Computed values

tetragonal TaHfAlO6 (space group P4_2nm) by MACE-MPA-0 (machine-learned potential) (remark: without LO-TO splitting) -> highest Γ-point phonon frequency 807 cm-1
Ca3Mg2Zn9 (space group Immm) by DFT (r2SCAN) -> magnetization M 0.00 μB/atom
NaTlO2 (space group R-3m) by DFT (r2SCAN) -> average Bader volume of Na 8.2 Å³, average Bader volume of Tl 15.8 Å³, average Bader volume of O 14.9 Å³
orthorhombic BrI (space group Cmcm), -1% biaxial strain in the (001) plane by rev-vdW-DF2 (remark: doubtful: it relaxed to a cell whose proportions differ from the given one's by over 8%) -> electron band mass 0.78 m_e
rhombohedral Ir2MnHf4 (space group R-3m) by DFT (r2SCAN) -> real part ε1 of the complex permittivity for 633 nm light 11, dielectric loss factor ε″ at 633 nm wavelength 17
tetragonal ordered Cd0.8Zn0.2Se (space group I-4m2) by DFT (r2SCAN) -> volumetric mass density 5.487 g cm⁻³, nearest-neighbor distance averaged over all atoms 2.601 Å, lattice parameter along the a axis 4.256 Å, c lattice constant 30.40 Å, average of the 4 shortest interatomic distances from the Se site 2.617 Å
orthorhombic Mn3N (space group Amm2) by DFT (r2SCAN) -> magnetization M 0.00 μB/atom
orthorhombic UCuNaSe3 (space group Cmcm) by DFT (r2SCAN) -> E above hull 0.0 meV atom⁻¹, cohesive energy per atom 4.26 eV per atom, volumetric mass density 6.36 g cm⁻³, formation enthalpy with spin-orbit coupling -1.259 eV per atom
orthorhombic AlFe3Mn2 (space group Cmmm), double counting: fixed, bands: pbesol, kelvin: 600 by PBEsol+DMFT at 600 K with a fixed double counting, paramagnetic -> paramagnetic DMFT band gap 0.0 eV, DMFT local moment m_loc on long timescales 2.52 μ_B, largest unscreened (instantaneous) local moment along one axis within DMFT 3.03 μ_B
TiSi2-type Al2Ru, -3% biaxial strain in the (001) plane, other dimensions held by hybrid DFT (HSE06) -> calculated VBM–CBM gap 0.47 eV; vs experiment: unstrained Al2Ru (Fddd): band gap = 0.3 eV (polycrystal, 95% dense, Arrhenius fit of resistivity above 500 K)
orthorhombic IrCr5 (space group Cmmm) by DFT (r2SCAN) -> spontaneous magnetization 0.44 T, spin polarization of the density of states at the Fermi level 91 %
orthorhombic MoSSe (space group Pmn2_1) by r2SCAN+rVV10 -> lowest optical-branch frequency at the BZ center (negative for an imaginary mode) 23.30 cm-1
trigonal PuAgLiBr6 (space group P-31c) by r2SCAN+rVV10 -> electron DOS effective mass 6.3 m_e, 300 K effective density of conduction-band states NC 4e+20 per cm³, energy of the next same-spin conduction band above the lowest conduction band 0.00 eV, energy of the opposite-spin conduction band minimum above the CBM 1.30 eV, valence-band hole effective mass 3.5 m_e, m*_DOS,h 4.1 m_e
monoclinic Pb2AgBr5 (space group C2/c) by r2SCAN+rVV10 shifted to the HSE06 gap -> direct absorption onset at α = 1 μm⁻¹ 3.37 eV, calculated onset energy in excess of the band gap Eg 0.36 eV, direct absorption onset at α = 10 μm⁻¹ 3.96 eV, direct-transition absorption coefficient α(589 nm) 0.00 per μm, photovoltaic efficiency limit of a 0.5 μm film from direct optical transitions 2.2 %
LaYPd4In2 (space group P-6m2) by DFT (r2SCAN) -> bare intraband plasma frequency ħω_p 4.70 eV, lowest principal unscreened plasma frequency 3.45 eV, lowest volume plasmon energy Ep 11.25 eV, quasi-static Q_LSPR (−ε1/ε2) at 633 nm 0.91, solar energy absorption of an opaque layer 38 %, VLT (10 nm film) 53 %
trigonal ZnCuAsO4 (space group P3_1) by r2SCAN+U -> ΔHf -1.30 eV per atom
HfTi4C5 (space group I4/m), neutral Hf vacancy, 40-atom cell, from the pure elements by TPSS (remark: doubtful: it includes the strain energy of another functional's geometry) -> defect formation enthalpy ΔHf 8.97 eV
Ag2IrO4 (space group C2/m) by DFT (r2SCAN) -> Vzz(Ag) -10.5 ×10²¹ V/m², (Vxx − Vyy)/Vzz at the Ag site 0.28
Mg3Al2Si3O12 (space group Ia-3d), Al on Si's site by r2SCAN with HSE06 band edges (remark: further charges may be stable) -> number of unpaired spins in charge state 0 1, number of unpaired spins in charge state -1 0.00
tetragonal Cu2Pt5Mn (space group I4/mmm) by DFT (r2SCAN) -> reflectance at 450 nm 59 %, reflectance at 550 nm 63 %, reflectance at 633 nm 67 %, reflectance at 650 nm 67 %
olivine FeMnSiO4 by r2SCAN+U -> Vzz(Si) 1.49 ×10²¹ V/m², (Vxx − Vyy)/Vzz at the Si site 0.98
Rh(001)/SrO-terminated cubic perovskite-type SrTiO3(001) by r2SCAN+rVV10 with HSE06 band edges -> electron injection barrier 0.948 eV
trigonal Cu3W2Ti2 (space group P3m1) by PET-MAD-S 1.6 (machine-learned potential) -> lowest optical-branch frequency at the BZ center (negative for an imaginary mode) 105.9 cm-1
monoclinic TbSeO3F (space group P2_1/m) by r2SCAN shifted to the HSE06 gap -> refractive index at 589 nm nearly normal to the bc plane 1.61, refractive index nb at 589 nm 1.74, RI at 589 nm (8° from the c axis) 1.80
orthorhombic Cu2O7Se2 (space group Pba2) by r2SCAN with spin–orbit coupling -> r2SCAN+SOC band gap 0.64 eV
Sr2NdTaO6 (space group P21/c) by hybrid DFT (HSE06) (remark: 4f levels left out) -> calculated VBM–CBM gap 5.29 eV
tetragonal GaIr2YSi (space group P4/nmm) by DFT (r2SCAN) -> real part ε1 of the complex permittivity for 633 nm light 1.5, dielectric loss factor ε″ at 633 nm wavelength 18
tetragonal CuCeKTe4 (space group P4/nmm) by r2SCAN+rVV10 -> ΔHf -0.99 eV per atom
rhombohedral BiLiS2 (space group R-3m) by DFT (r2SCAN) -> Vzz(Li) 0.021 ×10²¹ V/m², (Vxx − Vyy)/Vzz at the Li site 0.00, Li quadrupolar coupling constant CQ (absolute value) 0.020 MHz, highest-frequency Li NQR line 0.010 MHz, Vzz(Bi) 4.44 ×10²¹ V/m², (Vxx − Vyy)/Vzz at the Bi site 0.00
LaSc4Cu5 (space group P4/mmm) by DFT (r2SCAN) (remark: metallic, and in good metals electrons carry most of the heat) -> bulk modulus divided by modulus of rigidity 2.22, longitudinal sound velocity 4.86 km/s, speed of sound (transverse waves) 2.58 km/s, Debye-averaged speed of sound 2.89 km/s, characteristic Debye temperature Θ 327 K, minimum lattice thermal conductivity κ_min 0.81 W m-1 K-1
Tl2ThI4Br2 (space group C2/m) by hybrid DFT (HSE06) -> calculated lowest direct bandgap 3.80 eV, calculated SOC-corrected band gap 3.20 eV, calculated SOC-corrected minimum direct gap 3.35 eV
monoclinic HfO2, nearest-neighbor Sr_{Hf}–Al_{Hf} pair by DFT (r2SCAN) (remark: the host may rearrange around Al_Hf–Sr_Hf(0); the host may rearrange around Al_Hf–Sr_Hf(-1)) -> (0/-) level relative to the valence band maximum 0.06 eV